DFT results

barium magnesium manganese selenide (BaMg2MnSe4) (space group Cmcm); r2SCAN+rVV10; atomic volume 24 A^3/atom
copper manganese selenide (Cu4MnSe4) (space group I-42m); DFT-r2SCAN; atomic volume 19 A^3/atom
strontium nickel fluoride (SrNiF5) (space group P2_12_12_1); r2SCAN+U; atomic volume 12 A^3/atom
magnesium cadmium zinc selenide (MgCd2Zn2Se5) (space group I-4m2); vdW-DF3-opt2; atomic volume 26 A^3/atom
intermetallic TaNb12Al3 (space group Pmmm); DFT-r2SCAN; atomic volume 18 A^3/atom
Zn6SeTe5 (space group Pmm2); DFT-HSE06; atomic volume 28 A^3/atom
Rb2YbCl4 (space group I4/mmm); rMS-RPBEl; atomic volume 36 A^3/atom
magnesium cadmium mercury telluride (MgCd2HgTe4) (space group P-42m), P = 3 GPa; r2SCAN+D3(BJ); atomic volume 32 A^3/atom
gallium aluminum antimonide (Ga2AlSb3) (space group C222); PET-MAD-S 1.6+D3(BJ) (machine-learned potential); atomic volume 29 A^3/atom
Cd7STe6 (space group I-4m2); PET-OMat-S (machine-learned potential); atomic volume 35 A^3/atom
intermetallic Ta2VMo2 (space group R-3m); HISS; atomic volume 16 A^3/atom
rubidium zinc gold telluride (RbZnAuTe2) (space group Pbcm); DFT-HSE06; atomic volume 35 A^3/atom
CdSiO3 (space group Pnma); MACE-MPA-0 (machine-learned potential); atomic volume 10 A^3/atom; vs expt.: CdSiO3 (P21/c): volume = 12.62 Å³/atom (293 K, diffraction)
SrBrI (space group P4/nmm); AM05; atomic volume 35 A^3/atom
C4H5NO4S (space group P-1); rVV10; atomic volume 10 A^3/atom; vs expt.: volume = 10.29 Å³/atom (150 K, diffraction)
NaTlSe2S (space group Cm); DFT-PBEsol; atomic volume 26 A^3/atom
SrCa7Mn6Ti2O20 (space group P1); r2SCAN+U; atomic volume 13 A^3/atom
HfSnF6 (space group C2/m); DFT-r2SCAN; atomic volume 21 A^3/atom
BaNb2O3(PO4)2 (space group R-3m); DFT-r2SCAN; atomic volume 15 A^3/atom
intermetallic Ta7Cr (space group R-3m); DFT-r2SCAN; atomic volume 18 A^3/atom
Co7AlO12 (space group R-3); DFT-r2SCAN; atomic volume 8 A^3/atom
ytterbium ruthenium hydride (Yb2RuH6) (space group Fm-3m); DFT-r2SCAN; atomic volume 10 A^3/atom
InHf3Bi5 (space group P6/mmm); DFT-r2SCAN; atomic volume 31 A^3/atom
In2AlGaB2N6 (space group P1), P = 1.5 GPa; MACE-MPA-0 (machine-learned potential); atomic volume 11 A^3/atom